Computed values

[r²SCAN] NaH2Se(SeH) (P21): magnetic moment per atom = 0.00 μB/atom
[r²SCAN] Ba5Ca3Nb9O27 (Cmm2): magnetic moment per atom = 0.00 μB/atom
[LDA (VWN)] ZrTiSi (R3m): DOS within ~0.2 eV of EF = 0.495 states/eV per atom, mean Fermi speed = 2.349 10⁵ m/s
[PBEsol] NaZnHCl2 (Pmmm), pressure: 15 GPa: hole effective mass (harmonic mean over directions) = 0.920 m₀
[PBE] SrMgZn (Pnma): crystal density = 3.49 g/cm3, atomisation energy per atom = 1.58 eV atom⁻¹, density of states at the Fermi energy = 0.65 per eV per atom
[SevenNet-l3i5 (machine-learned potential)] monoclinic HfO2 (P21/c): volume = 11.7 Å³ per atom [measured: volume 11.53 Å³/atom (diffraction)]
[LDA (VWN)] ScSe (Fm-3m), keeping the YSe lattice: calculated Eg = 0.00 eV
[r²SCAN] Re4CoOsIr2 (Amm2): crystal density = 20.60 g/cm3, atomisation energy per atom = 7.33 eV atom⁻¹, density of states at the Fermi energy = 0.51 per eV per atom